Formula & Space group & System & Functional & Result & measured \\
\hline
Sr6Au3N & P21/c & - & HSE & calculated band gap with spin-orbit coupling 0.00 eV & - \\
Ce4C2I2Br3 & C2/m & - & r²SCAN+rVV10 & calculated band gap with spin-orbit coupling 0.00 eV & - \\
Y₃RuI₃ & P2₁/m, #11 & - & HSE & calculated band gap with spin-orbit coupling 0.00 eV & - \\
TaMnNi₄ & F4̄3m, #216 & - & r²SCAN & calculated band gap with spin-orbit coupling 0.00 eV & - \\
Ti₄Ta₂C₃S₃ & C2/c, #15 & - & HSE & calculated band gap with spin-orbit coupling 0.00 eV & - \\
SrMo₀.₂₅W₀.₇₅O₄ & I4₁/a, #88 & disordered solid solution & HSE & calculated band gap with spin-orbit coupling 5.45 eV & - \\
Sc₄W₂Al₃C₃ & C2/c, #15 & - & r²SCAN & calculated band gap with spin-orbit coupling 0.00 eV & - \\
Y₄GeBi₂ & I4̄2d, #122 & - & r²SCAN+rVV10 & calculated band gap with spin-orbit coupling 0.00 eV & - \\
BaAu₆Sn₄ & P6̄, #174 & - & r²SCAN & calculated band gap with spin-orbit coupling 0.00 eV & - \\
RbK₃Tl₄Cl₈ & R3̄m, #166 & - & HSE & calculated band gap with spin-orbit coupling 4.29 eV & - \\
MnAu₆Zn₅ & P2/m, #10 & - & r²SCAN & calculated band gap with spin-orbit coupling 0.00 eV & - \\
Sr₂Ag₄Ga₃Sn & P4̄m2, #115 & - & r²SCAN & calculated band gap with spin-orbit coupling 0.00 eV & - \\
Hf₂ZrAuN & P4/mmm, #123 & - & r²SCAN & calculated band gap with spin-orbit coupling 0.00 eV & - \\
GdCuPb & P63/mmc & - & r²SCAN & calculated band gap with spin-orbit coupling 0.00 eV & - \\
In0.25Ga0.75N & P63mc & random alloy & HSE & calculated band gap with spin-orbit coupling 2.32 eV; calculated gap bowing 1.35 eV & In0.25Ga0.75N (alloy, P63mc): band gap = 2.55 eV (film, 105 nm, 295 K, optical transmission) \\
Pt₅Ag & P4/mmm, #123 & - & r²SCAN & calculated band gap with spin-orbit coupling 0.00 eV & - \\